Computed values

When PdTe (P63/mmc) is measured, the volume is 21.17 Å³/atom (diffraction). We ran DFT-PBE on kotulskite (PdTe) in P63/mmc, hexagonal and found that its mean atomic volume is 22.0 Å³ per atom.